r²SCAN gives Bi1 S3 Sc1 in R3c a ΔHf of -1.3 eV atom⁻¹.
r²SCAN gives Zr2ZnAl3 in P63/mmc a ΔHf of -0.6 eV atom⁻¹.
r²SCAN predicts that TiRhSi in Pnma has a ΔHf of -1.0 eV atom⁻¹.
r2SCAN+D4 gives Co2 Ga1 V1 in Fm-3m a ΔHf of -0.3 eV atom⁻¹. Experiment gives Co2 Ga1 V1 (Fm-3m) a formation enthalpy of -113 kJ/mol (at 298 K, by direct synthesis calorimetry).
r2SCAN+U predicts that Ca5 Cu1 O6 in C2/m has a ΔHf of -2.8 eV atom⁻¹.
r²SCAN predicts that Ag2 Cu1 Sb1 Te4 in I-4 has a ΔHf of -0.1 eV atom⁻¹.
r²SCAN gives Ag3 Y1 in I4/mmm (NSP calculation) a ΔHf of -0.2 eV atom⁻¹.
MACE-MPA-0+D3(BJ) (machine-learned potential) gives In1 S3 Sb1 in Cmc2₁ a ΔHf of -0.5 eV atom⁻¹.
r2SCAN+D3(BJ) gives AsPO2F6 in P-1 a ΔHf of -2.4 eV atom⁻¹.
r²SCAN gives Au5 Sb1 in C2/m a ΔHf of 0.1 eV atom⁻¹.
PBEsol gives C1 N2 O1 Y4 in R-3m a ΔHf of -1.8 eV atom⁻¹.
TPSS predicts that Ni3Ag in Pm-3m has a ΔHf of 0.2 eV atom⁻¹.